How well do first-principles methods describe eulytite (Bi4Si3O12)?

Lattice thermal conductivity at 300 K: calculated: r2SCAN meta-GGA 2.5 W/(m K) | lab: 3.29 W/(m K) (thermal conductivity, single crystal, 298 K, thermal diffusivity and specific heat)
Heat capacity at 300 K: calculated: r2SCAN meta-GGA 345.8 J/(K mol Bi4Si3O12) | lab: 354.7 J/(mol K) (heat capacity, single crystal, 298 K)
Density: calculated: DFT (PBEsol) 6.774 g/cm³; HSE06 hybrid DFT 6.65 g/cm³; r2SCAN+rVV10 6.87 g/cm³; r2SCAN meta-GGA 6.74 g/cm³ | lab: 6.6 g/cm³ (eulytite, 298 K, specific gravity)
Band gap: calculated: DFT (PBEsol) 3.97 eV; r2SCAN meta-GGA 4.57 eV; GW (G0W0@r2SCAN) 6.15 eV; HSE06 hybrid DFT 5.33 eV; vdW-DF2 3.72 eV; HSEsol 5.36 eV; vdW-DF3-opt2 3.96 eV; DD-r2SCANH with spin-orbit coupling 5.82 eV; DFT (PBE) 3.89 eV; PBE0 6.11 eV; optB88-vdW 3.98 eV; DD-RSH-CAM with spin-orbit coupling 5.99 eV; B3LYP 5.65 eV; revTPSS 4.11 eV | lab: 4.35 eV (optical gap, single crystal, transmission cut-off wavelength)
Thermal expansion at 300 K: calculated: r2SCAN meta-GGA 6.2 10⁻⁶/K | lab: 7.09 10⁻⁶/K (ceramic, tape sintered at 900 C); 7.07 10⁻⁶/K (single crystal, 300 to 1173 K, mean of measured expansion)
Volume: calculated: HSEsol 14.1 Å³/atom; BLYP 15.73 Å³/atom; DFT (PBEsol) 14.3 Å³/atom; DFT (PBE) 14.92 Å³/atom; DFT-LDA 13.77 Å³/atom; HSE06 hybrid DFT 14.62 Å³/atom; PBE0 14.6 Å³/atom; PET-MAD-S 1.6 (machine-learned potential) 14.4 Å³/atom; r2SCAN+D4 14.22 Å³/atom; LAK 14.83 Å³/atom; r2SCAN meta-GGA 14.42 Å³/atom; revPBE+D3 14.39 Å³/atom; B3LYP 15.19 Å³/atom; vdW-DF3-opt2 14.42 Å³/atom | lab: 14.32 Å³/atom (diffraction)
Lattice constant a: calculated: revTPSS 10.31 Å; HSEsol 10.23 Å; DFT-LDA 10.15 Å; vdW-DF2 10.58 Å; DFT (PBEsol) 10.28 Å; PBE+D3 10.32 Å; r2SCAN+rVV10 10.24 Å; PBE0 10.35 Å; B3LYP 10.49 Å; DFT (PBE) 10.46 Å; optB86b-vdW 10.31 Å; HSE06 hybrid DFT 10.36 Å; r2SCAN meta-GGA 10.31 Å; HSE06+D3 10.2 Å | lab: 10.3 Å (eulytite, neutron diffraction); 10.27 Å (eulytite); 10.278 Å (diffraction)
Static dielectric constant: calculated: B3LYP 14.4; revPBE+D3 17; r2SCAN+D4 15.7; HSE06 hybrid DFT 14.5; r2SCANh 15; HSE06+D3 15.2; r2SCAN+rVV10 15.8; r2SCAN meta-GGA 15.6; DFT (PBEsol) 16.5; BLYP 16; DFT (PBE) 16.5; PBE0 14.5; DFT-LDA 16.1; PBE+D3 16.8 | lab: 13.7 (eulytite, single crystal, 298 K); 13.3 (ceramic, sintered at 900 °C, loss given at 15 GHz)
Grüneisen parameter at 300 K: calculated: r2SCAN meta-GGA 0.57 | lab: 1.88 (298 K)